Computed values

According to r2SCAN meta-GGA, ZnBeF4 [I-4] has an electron mass (in the ab plane) of 0.74 m_e and an electron mass (along c) of 0.71 m_e. Experiment gives Mn2AlB2 (Cmmm) an ordered moment of 0.71 μB (for Mn, at 1.6 K, by neutron diffraction). According to r2SCAN meta-GGA, MAB phase Mn2AlB2 [Cmmm] has a largest atomic moment of 2.39 μB, a magnetisation of 0.00 T, a size of the spin polarisation at Fermi level of 0.00 % and a lead of parallel spins over the best other order of -126 meV per magnetic atom.